orthorhombic Cu2GeSe3: theory against experiment

### Thermal expansion at 300 K
| source | value | notes |
|---|---|---|
| r²SCAN | 12 10⁻⁶/K | calculated |
| r2SCAN, quasi-harmonic to first order | 11.2 10⁻⁶/K | calculated |
| PBEsol | 8.48 10⁻⁶/K | calculated |
| PET-OMAD-S (machine-learned potential) | 8.289 10⁻⁶/K | calculated |
| expt. | 8.4 10⁻⁶/K | 300 K |

### Density
| source | value | notes |
|---|---|---|
| PBEsol | 5.696 g/cm³ | calculated |
| PBE | 5.379 g/cm³ | calculated |
| r²SCAN | 5.6 g/cm³ | calculated |
| r2SCAN+rVV10 | 5.68 g/cm³ | calculated |
| HSE06 | 5.52 g/cm³ | calculated |
| expt. | 5.57 g/cm³ | - |

### Lattice thermal conductivity at 300 K
| source | value | notes |
|---|---|---|
| r²SCAN | 5.547 W/(m K) | calculated |
| PBEsol | 6.518 W/(m K) | calculated |
| PET-MAD-S 1.6 (machine-learned potential) | 5.076 W/(m K) | calculated |
| expt. | 2.4 W/(m K) | thermal conductivity, polycrystal, 298 K |

### Entropy at 300 K
| source | value | notes |
|---|---|---|
| PBEsol | 225.3 J/(K mol Cu2GeSe3) | calculated |
| PET-OMAD-S (machine-learned potential) | 228.2 J/(K mol Cu2GeSe3) | calculated |
| expt. | 223.4 J/(mol K) | standard entropy, 298 K, EMF |
| expt. | 233.3 J/(mol K) | standard entropy, 298 K, EMF |

### Band gap
| source | value | notes |
|---|---|---|
| HLE17 | 0.00 eV | calculated |
| PBE | 0.00 eV | calculated |
| revTPSS | 0.00 eV | calculated |
| LDA | 0.00 eV | calculated |
| r2SCAN+SOC | 0.00 eV | calculated |
| HSE06 | 0.09 eV | calculated |
| PW91 | 0.00 eV | calculated |
| vdW-DF | 0.00 eV | calculated |
| SG4 | 0.00 eV | calculated |
| WC | 0.00 eV | calculated |
| PBEsol | 0.00 eV | calculated |
| r²SCAN | 0.00 eV | calculated |
| r2SCAN-L | 0.00 eV | calculated |
| r2SCAN+rVV10 | 0.00 eV | calculated |
| expt. | 0.78 eV | - |

### Debye temperature
| source | value | notes |
|---|---|---|
| PET-OMAD-S (machine-learned potential) | 247.6 K | calculated |
| r²SCAN | 271 K | calculated |
| PBEsol | 264.8 K | calculated |
| expt. | 168 K | - |
| expt. | 170 K | - |